DFT results

* Eu2BiSb2 in Immm: HSE density of states N(E) averaged over approximately EF ± 0.2 eV 0.350 states/eV per atom, spin polarization near the Fermi level 7.94 %, largest atomic spin magnetic moment 6.994 μ_B
* Ba2IrRhNb2F2 in P-4m2, #115: vdW-DF-cx density of states N(E) averaged over approximately EF ± 0.2 eV 0.940 states/eV per atom
* VRh in Cmmm, #65, (100)-plane biaxial strain: +3%: HSE density of states N(E) averaged over approximately EF ± 0.2 eV 0.258 states/eV per atom, avg. Fermi velocity vF 3.634 10⁵ m/s, ΔE vs. the undeformed cell 33.95 meV/atom, mean in-plane stress (negative in compression) 13.08 GPa
* ZrMoSe2Te2 in P3m1, #156: HSE density of states N(E) averaged over approximately EF ± 0.2 eV 0.229 states/eV per atom
* SrZn2SnGe in I4mm, on the lattice of SrZn2GaGe: GGA-PBEsol density of states N(E) averaged over approximately EF ± 0.2 eV 0.332 states/eV per atom, direction-averaged Drude plasma frequency 4.273 eV, Drude plasma frequency for light polarized in the basal plane 4.466 eV, unscreened plasma frequency along c 3.858 eV, direction-averaged ρλ 19.81 10⁻¹⁶ Ω m², product of resistivity and electron mean free path in the ab plane 19.61 10⁻¹⁶ Ω m²
* NbPt2SSe5 in P3m1, #156: vdW-DF-cx density of states N(E) averaged over approximately EF ± 0.2 eV 0.389 states/eV per atom
* RbCu4S3 in P4/mmm, #123, constrained to the KCu4S3 lattice: GGA-PBEsol density of states N(E) averaged over approximately EF ± 0.2 eV 0.470 states/eV per atom
* La3In2Ge in P-3m1: GGA-PBEsol density of states N(E) averaged over approximately EF ± 0.2 eV 0.515 states/eV per atom, G_VRH 17.69 GPa, E_VRH 48.12 GPa, elastic tensor component C11 92.51 GPa, elastic tensor component C12 51.62 GPa, elastic tensor component C13 32.02 GPa
* Zr2PdAuCu2In2 in P-4m2, #115, constrained to the Zr2PdNiCu2In2 lattice: GGA-PBEsol density of states N(E) averaged over approximately EF ± 0.2 eV 0.206 states/eV per atom
* HfPt2Si2 in I4/mmm, #139: GGA-PBEsol density of states N(E) averaged over approximately EF ± 0.2 eV 0.612 states/eV per atom
* Ca2Mg3Pd2 in C2/m, -1% biaxial strain in the (001) plane: HSE density of states N(E) averaged over approximately EF ± 0.2 eV 0.397 states/eV per atom, ΔE vs. the undeformed cell 0.990 meV/atom, mean in-plane stress (negative in compression) -0.711 GPa
* ordered GeSSe0.5Te0.5 in P3m1, #156: rVV10 density of states N(E) averaged over approximately EF ± 0.2 eV 0.413 states/eV per atom
* Ca3Mg2Al, film, in (110) orientation,, thickness ≈ 11 Å, La substituted for the outermost Ca: HSE density of states N(E) averaged over approximately EF ± 0.2 eV 0.586 states/eV per atom
* D03 triiron silicide, +2.4% uniaxial deformation along [001]: GGA-PBEsol density of states N(E) averaged over approximately EF ± 0.2 eV 0.909 states/eV per atom, avg. Fermi velocity vF 2.143 10⁵ m/s, spin polarization near the Fermi level 12.68 %, largest atomic spin magnetic moment 2.489 μ_B, ΔE vs. the undeformed cell 3.135 meV/atom, uniaxial stress (+ tensile, − compressive) 3.727 GPa; vs measured: unstrained Fe3Si (Fm-3m): ordered moment = 2.4 μB (for Fe)
* F (elemental fluorine) in I4/mmm, #139: LDA density of states N(E) averaged over approximately EF ± 0.2 eV 0.502 states/eV per atom, avg. Fermi velocity vF 7.284 10⁵ m/s
* VSe3 in Cmcm, #63, at a pressure of 1 GPa: MS-B86bl density of states N(E) averaged over approximately EF ± 0.2 eV 0.386 states/eV per atom
* Hf4Co2Cu in R-3m, #166, +1.2% uniaxial deformation along [0001]: GGA-PBEsol density of states N(E) averaged over approximately EF ± 0.2 eV 1.007 states/eV per atom, ΔE vs. the undeformed cell 0.612 meV/atom, uniaxial stress (+ tensile, − compressive) 1.063 GPa
* MoSi2 in Pnma, (001) surface, 8.4 Å film: r2SCAN+SOC density of states N(E) averaged over approximately EF ± 0.2 eV 0.225 states/eV per atom
* NbW4 in C2/m, #12: r2SCAN+SOC density of states N(E) averaged over approximately EF ± 0.2 eV 0.362 states/eV per atom
* EuC2 (europium dicarbide) in C2/c, #15: AM05+U density of states N(E) averaged over approximately EF ± 0.2 eV 0.435 states/eV per atom, spin polarization near the Fermi level 90.76 %, largest atomic spin magnetic moment 6.644 μ_B
* ordered Ba0.5Sr0.5ZnSi in P-3m1, #164: r2SCAN+SOC density of states N(E) averaged over approximately EF ± 0.2 eV 0.229 states/eV per atom
* Zr4TaS10 in C2/m, #12, two-dimensional crystal, number of layers: 2: rVV10 density of states N(E) averaged over approximately EF ± 0.2 eV 0.309 states/eV per atom
* In3GeBi in P21/m: GGA-PBEsol (remark: doubtful) density of states N(E) averaged over approximately EF ± 0.2 eV 0.461 states/eV per atom
* Sc2As in P4/nmm, #129: r2SCAN+rVV10 density of states N(E) averaged over approximately EF ± 0.2 eV 0.733 states/eV per atom
* Ni2AsSe2, two-dimensional crystal, 2L, θ = 180°, Se atop Se: r²SCAN density of states N(E) averaged over approximately EF ± 0.2 eV 0.470 states/eV per atom
* CdGe2As2 in R-3m, #166: r2SCAN+rVV10 density of states N(E) averaged over approximately EF ± 0.2 eV 0.235 states/eV per atom
* NbPtGe in P63mc, #186, constrained to the ZrPtGe lattice: r²SCAN density of states N(E) averaged over approximately EF ± 0.2 eV 1.067 states/eV per atom, direction-averaged Drude plasma frequency 2.969 eV, Drude plasma frequency for light polarized in the basal plane 2.152 eV, unscreened plasma frequency along c 4.144 eV, direction-averaged ρλ 14.32 10⁻¹⁶ Ω m², product of resistivity and electron mean free path in the ab plane 23.44 10⁻¹⁶ Ω m²
* Sc2MoAl2Ga in C2/m, #12, +5.4% shear, axes [010] and [100]: HSE density of states N(E) averaged over approximately EF ± 0.2 eV 0.518 states/eV per atom, ΔE vs. the undeformed cell 14.28 meV/atom, shear stress 4.773 GPa
* CaAl2GaSi in I4mm, #107, constrained to the BaAl2GaSi lattice: GGA-PBEsol density of states N(E) averaged over approximately EF ± 0.2 eV 0.410 states/eV per atom
* Ba2SrY in Cmmm, #65: GGA-PBEsol density of states N(E) averaged over approximately EF ± 0.2 eV 1.235 states/eV per atom, avg. Fermi velocity vF 2.413 10⁵ m/s, G_VRH 9.16 GPa, E_VRH 22.78 GPa, direction-averaged Drude plasma frequency 2.265 eV, direction-averaged ρλ 32.33 10⁻¹⁶ Ω m²
* LaRu2Ga2C in P4/mmm, #123: HSE density of states N(E) averaged over approximately EF ± 0.2 eV 0.509 states/eV per atom
* Hf2NbS3Te3 in P3m1, #156: HSE12 density of states N(E) averaged over approximately EF ± 0.2 eV 0.310 states/eV per atom